Formula  Symmetry  Case  Theory  Remark  Result  measured
lithium samarium palladium phosphide LiSmPd2P2  No. 164  -2.4% uniaxial strain along [1-100]  PBEsol+DMFT  -  largest lasting magnetic moment of any d shell in the paramagnetic regime 0.014 μ_B; maximum instantaneous local moment of a d shell 0.761 μ_B; effective mass enhancement 1.018  -
half-Heusler LiMgSb  -  -  r2SCAN meta-GGA  -  lowest antisite pair formation energy 0.32 eV  -
strontium cobalt nitride Sr2CoN2  No. 12  -  r2SCAN shifted to the HSE06 gap  -  theoretical absorption onset energy minus bandgap 0.21 eV; direct optical absorption onset E_onset at 10 μm⁻¹ 2.33 eV; α_dir(589 nm) 1.2 per μm; η_max of an ideal 0.5 μm thick solar cell (direct transitions only) 20.4 %  -
strontium lead plutonium oxide SrPb2PuO6  No. 12  -  r2SCAN+U  -  enthalpy of formation -2.27 eV/atom  -
MnPd2Co intermetallic  No. 139  -  r2SCAN meta-GGA  -  net spin moment 1.62 Bohr magnetons per atom  -
L21 Co2FeSi  -  double counting: fixed, bands: r2scan, kelvin: 600  r2SCAN+DMFT at 600 K with a fixed double counting  -  magnetic-ion contribution to the states at the poorer edge of the DMFT gap (0 if there is no gap or a wide band sets it) 0.00 %; mean persistent Fe moment (DMFT) 2.47 μ_B  -
CaH2P2O7  No. 15  -  r2SCAN meta-GGA  -  elastic stiffness constant C11 114 GPa; elastic stiffness constant C12 30.8 GPa; elastic stiffness constant C13 44.3 GPa; elastic stiffness constant C22 93.6 GPa; elastic stiffness constant C23 35.8 GPa; elastic stiffness constant C33 56.3 GPa  -
francium vanadium sulfide Fr4VS4  No. 137  -  r2SCAN + SOC  -  V orbital moment for magnetization along the c axis -0.007 μ_B; orbital magnetic moment of vanadium with spins along the a axis -0.028 μ_B  -
Sc2HfCu  P4/mmm  -  vdW-DF3-opt2  -  theoretical VBM–CBM gap 0.00 eV  -
copper nickel fluoride CuNiF6  No. 148  -  r2SCAN+U  -  percentage lattice strain Δa/a at 1% volume dilatation 0.51; relative change in cell parameter c (%) for a relative volume change of 1% -0.01  -
HfSeTe  No. 156  -  LDA (VWN)  -  density of states within about 0.2 eV of the Fermi energy 0.205 states/eV per atom; Fermi velocity averaged over the Fermi surface 3.508 10⁵ m/s  -
CaMgIn3 intermetallic  No. 119  -  r2SCAN meta-GGA  -  cell volume per atom 26.7 A^3/atom  -
zinc manganese oxide Zn2MnO3  No. 9  -  r2SCAN+U shifted to the HSE06 gap  -  theoretical absorption onset energy minus bandgap 0.05 eV; direct optical absorption onset E_onset at 10 μm⁻¹ 3.85 eV; α_dir(589 nm) 3.9 per μm; η_max of an ideal 0.5 μm thick solar cell (direct transitions only) 23.9 %  -
corderoite (Hg3S2Cl2)  -  -  r2SCAN meta-GGA  -  cell volume per atom 26.5 A^3/atom  volume 25.52 Å³/atom (diffraction)
C12H14N2O2Se4  No. 14  -  DFT-LDA  doubtful  m_h* (harmonic average over directions) 3.797 mₑ  -
Y4Te3SeS3  No. 5  -  r2SCAN meta-GGA  -  density ρ 4.844 g/cm³; average nearest-neighbor distance ⟨d_NN⟩ 2.762 Å; lattice parameter a 6.800 Å; b 13.91 Å; length of lattice vector c 6.816 Å; angle β between the conventional lattice vectors a and c 103.8 deg  -